HSE06 run on (001) MoSn2O6 surface in P42/mnm, d_slab = 14.6 Å (remark: doubtful) finished: calculated band gap Eg = 0.62 eV
GW (G₀W₀@HSE06) run on B3N2P in Imm2, +2.4% biaxial strain in the (100) plane finished: calculated band gap Eg = 1.71 eV
r2SCAN+D3(BJ)+SOC run on Hg3STe2 in Imm2 (remark: doubtful: so small a gap may close between the k-points) finished: calculated band gap Eg = 0.05 eV
HSE06 run on aluminum niobate in Cmmm, uniaxially strained by -1.5% along [100] finished: calculated band gap Eg = 3.12 eV
r2SCAN+rVV10 run on Na4Ca2SnAs4 in Cc finished: calculated band gap Eg = 0.79 eV
GW (G₀W₀@HSE06) run on cubic Ba2BiTaO6 finished: calculated band gap Eg = 4.21 eV [expt.: Ba2BiTaO6 (R-3): band gap = 3.2 eV (film, 40 nm, optical absorption)]
HSE06 run on CuZnHgBSe4 in I-4, +1% uniaxial deformation along [100], cell otherwise fixed finished: calculated band gap Eg = 1.25 eV
mBEEF run on Sr2PtAl in R3m, -1.2% biaxial strain in the (0001) plane finished: calculated band gap Eg = 0.00 eV
HSE06 run on MgZn2N2 in P-3m1 finished: calculated band gap Eg = 1.45 eV
r2SCAN+rVV10 run on C5H8O4 in C2/c finished: calculated band gap Eg = 5.51 eV
PBEsol run on (100) CaZnAl surface in Imm2, d_slab = 9.0 Å finished: calculated band gap Eg = 0.00 eV
GW (G₀W₀@HSE06) run on ZnGaSnSb3 in Imm2 finished: calculated band gap Eg = 0.35 eV